DFT results

InAsSSe2 (space group P3m1) | rev-vdW-DF2 | mean electron mass 0.18 electron masses
TiLi2O3 (space group Cmmm), with the lattice vectors of Li2ZrO3 | SCAN0 | calculated smallest direct gap 4.790 eV
Sc4Mg3Pd (space group P4/mmm) | r2SCAN | interband ε2 (3 eV) 7.4 | interband ε2 (5 eV) 8.3
hexagonal Na3Sb (space group P63/mmc) | HSE06 | lattice constant a 5.330 Å | lattice constant c 9.480 Å [measured: a = 5.36, c = 9.5 Å (α, hexagonal)]
Ca3Ta3WN8 (space group R-3m) | r2SCAN | unscreened plasma energy of free electrons 3.92 eV | least unscreened plasma energy over polarisations 2.64 eV | lowest plasmon 14.18 eV | sunlight absorbed by an opaque piece 59 % | daylight through a 10 nm film 61 % | width of hyperbolic range 0.16 eV
Y2Si4CN6 (space group P21/c), absolute temperature 600 K | r2SCAN | lattice thermal conductivity 2.1 W/(m K) | isotopically pure lattice thermal conductivity 2.2 W/(m K) | lattice thermal conductivity in 100 nm grains 2.0 W/(m K) | lattice thermal diffusivity 0.70 mm²/s | isochoric heat capacity 3.06 MJ/(m³ K) | heat capacity weighted anharmonic linewidth percent of frequency 3.0
SrLa2O4 (space group I-42d), (001) surface | r2SCAN | surface energy 1.0 J/m²
Ag7AsS6 (space group P213) | vdW-DF3-opt2 | lattice constant a 10.452 Å [measured: a = 10.475 Å (diffraction)]
CoLuC2 (space group Amm2), (100) facet, top layer half a plane of Lu, then CoC2 | r2SCAN | work function 2.3 eV
tetragonal TiPbO3, +2.25% shear deformation between [110] and [001] | TASK | hole mass (harmonic mean over directions) 0.628 m_e
Au4Pd5Fe (space group P4/mmm) | r2SCAN | mean Bader basin volume (Fe) 10.4 Å³ | mean Bader basin volume (Pd) 15.5 Å³ | mean Bader basin volume (Au) 17.4 Å³
V2CdBaO7 (space group Pnma) | r2SCAN | mean Bader charge (Ba) 1.70 e | mean Bader charge (Cd) 1.42 e | mean Bader charge (V) 2.24 e | mean Bader charge (O) -1.08 e
SiGe (Ge content 3.125%)/SiGe (Ge content 84.375%) heterojunction, pseudomorphic on Si(001) | HSE06 + spin-orbit coupling | electron barrier from the first layer into the second 0.306 eV | hole barrier from the first layer into the second -0.851 eV | calculated first layer's gap 1.10 eV | calculated second layer's gap 0.552 eV
Fe3SbP6O24 (space group R3) | r2SCAN+U | field gradient Vzz (Sb) -0.18 ×10²¹ V/m² | field gradient's asymmetry (Sb) 0.00 | quadrupole coupling size (Sb) 2.39 MHz | highest NQR line (Sb) 0.717 MHz
GaCu2BSe4 (space group Ama2) | PET-MAD-S 1.6 (machine-learned potential) (remark: without LO-TO splitting) | top optical phonon 629 cm⁻¹
BiAcLaN (space group P4/nmm) | r2SCAN+rVV10 | quadrupole coupling size (N) 0.587 MHz | highest NQR line (N) 0.440 MHz
C14H16N2O6Zn (space group P21/c) | r2SCAN+rVV10 | bulk over shear modulus 2.53 | longitudinal sound speed 4.36 km/s | transverse sound speed 2.22 km/s | mean sound speed 2.49 km/s | Debye temperature 357 K | minimum lattice thermal conductivity 1.1 W/(m K)
BiZnBa2P (space group P21/m) | r2SCAN + spin-orbit coupling (remark: The undoped crystal's own electrons and holes change the coefficient by 10 μV/K or more up to 10¹⁸ per cm³ at 600 K and up to 10¹⁹ at 900 K, and the second set's often at heavier doping and lower temperature too. Those values hang on the gap, and on giving electrons and holes the same relaxation time. r2SCAN usually makes a gap too narrow. HSE06 gives these bands a gap of 0.64 eV) | undoped conductivity over relaxation time (best conducting, 300 K) 0.0016 ×10¹⁸ per Ω m s | undoped conductivity over relaxation time (best conducting, 600 K) 0.29 ×10¹⁸ per Ω m s | undoped conductivity over relaxation time (best conducting, 900 K) 2.0 ×10¹⁸ per Ω m s | undoped conductivity over relaxation time (second, 300 K) 0.00042 ×10¹⁸ per Ω m s | undoped conductivity over relaxation time (second, 600 K) 0.069 ×10¹⁸ per Ω m s | undoped conductivity over relaxation time (second, 900 K) 0.45 ×10¹⁸ per Ω m s
wurtzite AlN (space group P63mc), B on Al's site next to a vacancy of N | r2SCAN (remark: B_Al–v_N(-3) can rearrange into a lower defect; B_Al–v_N can rearrange into a lower defect) | transition level above valence band (-1/-3) 4.90 eV
RuB (space group P-6m2) | r2SCAN | mean on site force constant (Ru) 389 N/m | mean on site force constant (B) 190 N/m
ZnK2Se2 (space group Ibam) | r2SCAN | shear modulus (Hill average) 11.48 GPa | Young's modulus (Hill average) 29.77 GPa | Poisson's ratio (Hill average) 0.297 | longitudinal speed of sound in a polycrystal 3.417 km/s | transverse speed of sound in a polycrystal 1.836 km/s
glassy Si-Mg-O-N (cation ratio Si:Mg = 85:15, N/(N+O) = 0.19) | HSE06 (remark: a learned potential made the glass) | calculated gap with tail states 4.798 eV
PdPtAgZn (space group P4mm) | r2SCAN | mean Bader basin volume (Pd) 16.4 Å³ | mean Bader basin volume (Pt) 18.1 Å³ | mean Bader basin volume (Ag) 15.5 Å³ | mean Bader basin volume (Zn) 10.2 Å³
Bi4Ca12SrSe2Br10 (space group I4/mmm), start: r²SCAN | GW (G0W0@r2SCAN) | calculated band gap 3.0 eV
trirutile-type Ta2NiO6 | EV93 | calculated band gap 1.5 eV
SnCoNiF6 (space group P312) | r2SCAN+U | field gradient Vzz (Ni) 0.152 ×10²¹ V/m² | field gradient's asymmetry (Ni) 0.00 | quadrupole coupling size (Ni) 0.594 MHz | highest NQR line (Ni) 0.297 MHz | field gradient Vzz (Co) 9.65 ×10²¹ V/m² | field gradient's asymmetry (Co) 0.00
In3Rh2La2 (space group C2/m) | r2SCAN | states at the Fermi level 0.61 per eV per atom
Cd2EuSb2 (space group P-3m1) | r2SCAN+rVV10 | energy of formation -0.6 eV per atom
Ga2Nb5Sb (space group I4/mcm) | r2SCAN | interband ε2 (3 eV) 16 | interband ε2 (5 eV) 9.7
Ce2WN4 (space group I4/mmm) | HSE06 | calculated least direct gap 0.20 eV
Ag2SiSe3 (space group P21/c) | PBEsol | hole mass (harmonic mean over directions) 0.913 m_e
In6PdBa (space group P4/mmm) | r2SCAN | permittivity at 633 nm (ε1) -2.8 | permittivity at 633 nm (ε2) 25